DFT results

When the sodium-hydrogen pair (Na_{Mg}–H_{i}) in cubic magnesium oxide (space group Fm-3m) is calculated with HSE06 (remark: shallow levels aren't counted), the most positive stable charge state is 0 e and the lowest stable charge state q_min is -2 e. When orthorhombic WHfV2S8 (space group Pmm2) is calculated with LDA, the net spin moment is 0.08 μB/atom. When a neutral silicon antisite on the cobalt site in tetragonal CoSrSi (space group P4/nmm) (24-atom cell) is calculated with MN15-L, the density of states N(E) averaged over approximately EF ± 0.4 eV is 0.642 states/eV per atom. When NaC2O3N2H3 (space group P21/m) is calculated with HSE06, the theoretical electronic band gap is 3.15 eV. We ran WC on body-centered cubic niobium and found that its density of states N(E) averaged over approximately EF ± 0.4 eV is 1.484 states/eV per atom. When rhombohedral arsenic is calculated with r²SCAN+rVV10, the single-axis rms displacement u_rms (As, 298 K) is 0.105 Å. We ran r2SCAN on cubic Ra2LiAtO6 (space group Fm-3m) and found that its mean Bader basin volume V_Bader of Li is 3.5 Å^3, its mean Bader basin volume V_Bader of Ra is 25.5 Å^3, its mean Bader basin volume V_Bader of At is 10.9 Å^3 and its mean Bader basin volume V_Bader of O is 14.7 Å^3. We ran HSE06 on monoclinic Mo2TiSi5Ge (space group C2) and found that its enthalpy of formation is -0.47 eV/atom. We ran r²SCAN+rVV10 on hexagonal Mo3Te4Se2 (space group P-6m2) and found that its me* (∥ ab) is 0.46 m_e. When orthorhombic Zn2Au5Ca (space group Immm) is calculated with r2SCAN, the Fermi-level DOS including spin-orbit effects is 0.35 per eV per atom. We ran r2SCAN on triclinic Sc11Sb3O24 (space group P1) and found that its incompressibility is 183 GPa. We ran r2SCAN on orthorhombic Al6PdRu5 (space group Immm) and found that its C11 is 372 GPa, its C12 is 144 GPa, its C13 is 123 GPa, its C22 is 342 GPa, its C23 is 149 GPa and its C33 is 369 GPa. When monoclinic Ba6S5 (space group C2/m) is calculated with r2SCAN, the average distance from the Ba site to its 5 nearest neighbors is 3.208 Å. When hexagonal MgK6O4 (space group P63mc) is calculated with r2SCAN, the longitudinal e_max is 0.17 C/m², the maximum d33 over all directions is 3.7 pC/N, the highest shear-mode piezoelectric charge coefficient is 3.9 pC/N, the magnitude of the hydrostatic piezoelectric strain constant is 0.2 pC/N, the piezoelectric voltage constant g33 maximized over crystal orientation is 49.4 mV m/N and the maximum k_t² is 0.6 %. When trigonal HfGeSi2O8 (space group P3) (-1.6% biaxial strain in the (0001) plane) is calculated with r2SCAN, the strain component in the direction normal to (0001) is 0.482 %. We ran HSE06 on monoclinic ScYNa2SeS3 (space group Pm) and found that its directional harmonic mean hole mass ⟨1/mh*⟩⁻¹ is 0.508 m_e, its G_VRH is 32.30 GPa, its Young's modulus (Voigt–Reuss–Hill average) is 79.45 GPa, its maximum zone-centre phonon frequency ω_max of the modelled cell is 304.2 1/cm, its mixing energy relative to Na2YScSe4 and Na2YScS4 in the P2/m structure is 2.328 meV per atom and its isotropic Poisson ratio (VRH) is 0.230. When tetragonal WHfGe2Si2 (space group P4mm) is calculated with PBEsol, the lowest q = 0 optical phonon frequency ν_opt (minus sign if imaginary) is 120.7 1/cm, the ρph(300 K) in the ab plane is 17.99 uOhm cm, the e-ph resistivity at 300 K (I ∥ c) is 33.45 uOhm cm, the electron-phonon coupling parameter is 0.450 and the electronic mean free path ℓ at 300 K is 9.538 nm. When a sheet of orthorhombic tin telluride (space group Pnma) (1 layer) is calculated with rVV10, the cleavage energy is 0.48 J/m2. When monoclinic tetraarsenic tetraselenide (space group P21/c) is calculated with r2SCAN, the ρ is 4.36 g/cm^3, the formation energy ΔEcp relative to the most competing phases is -3 meV per atom and the cohesive energy Ec is 2.82 eV/atom. When As4Se4 (P21/c) is measured, the density is 4.811 g/cm³ (monoclinic). We ran r²SCAN+rVV10 on monoclinic AcCs5O4 (space group C2/m) and found that its E_hull is 17 meV per atom, its cohesive energy Ec is 3.73 eV/atom, its ρ is 5.71 g/cm^3 and its energy of formation including the spin-orbit interaction is -1.823 eV/atom. When a sheet of RuInI6 (space group C2) (1 layer) is calculated with r²SCAN+D3(BJ), the largest atomic spin magnetic moment is 0.768 μB. We ran HSE06 on cubic W4AlS8 (space group F-43m) and found that its theoretical electronic band gap is 0.46 eV. When orthorhombic BiMgSr2Sb (space group Cmc21) (at 600 K) is calculated with r²SCAN+rVV10, the wavenumber below which vibrational modes carry 50% of the heat current is 32 1/cm and the wavenumber below which vibrational modes carry 90% of the heat current is 81 1/cm. When triclinic Ag2NaICl6 (space group P1) is calculated with r²SCAN+rVV10, the mean Bader basin volume V_Bader of Na is 9.2 Å^3, the mean Bader basin volume V_Bader of Ag is 21.5 Å^3, the mean Bader basin volume V_Bader of I is 28.2 Å^3 and the mean Bader basin volume V_Bader of Cl is 30.0 Å^3. We ran r2SCAN on rhombohedral CuCa2O2Br (space group R-3m) and found that its electric field gradient Vzz at Ca is 5.07 ×10²¹ V/m², its EFG asymmetry (Ca) is 0.00, its magnitude of e²qQ/h at the Ca site is 5.00 MHz, its highest pure quadrupole resonance frequency of calcium is 1.07 MHz, its electric field gradient Vzz at Cu is -9.87 ×10²¹ V/m² and its EFG asymmetry (Cu) is 0.00. When hexagonal ZrSc3B8 (space group P6/mmm) is calculated with r2SCAN, the g(EF) is 0.24 per eV per atom. When triclinic IrO3F (space group P-1) is calculated with r²SCAN+rVV10, the ρ is 6.61 g/cm^3, the formation energy ΔEcp relative to the most competing phases is 39 meV per atom and the cohesive energy Ec is 4.26 eV/atom. We ran LAK on zircon-type thulium phosphate and found that its mean atomic volume is 11.6 Å3/atom. In experiments on it, the volume is 11.62 Å³/atom (diffraction). When rhombohedral zinc fluoride (space group R-3m) is calculated with PET-OMat-S+D3(BJ) (machine-learned potential), the lattice thermal conductivity at 300 K, averaged over x, y and z is 4.423 W m-1 K-1, the basal-plane (⊥ c) lattice thermal conductivity at T = 300 K is 5.805 W m-1 K-1, the c-axis κ_lat at 300 K is 1.659 W m-1 K-1 and the average lattice thermal conductivity of the isotopically pure crystal at 300 K is 4.457 W m-1 K-1. When monoclinic TiZrSe4 (space group C2/m) is calculated with HSE06, the theoretical electronic band gap is 0.44 eV. We ran HSE06 on monoclinic W2NbMoC2 (space group Pm) (remark: doubtful: it includes the strain energy of another functional's geometry) and found that its enthalpy of formation is -0.21 eV/atom. When electrons in half-Heusler BiIrHf is calculated with HSE06 + SOC, the absolute Seebeck coefficient S(T = 600 K) at doping level N = 1e+18 cm⁻³ is -53 μV/K, the absolute Seebeck coefficient S(T = 600 K) at doping level N = 1e+19 cm⁻³ is -93 μV/K and the absolute Seebeck coefficient S(T = 600 K) at doping level N = 1e+20 cm⁻³ is -55 μV/K.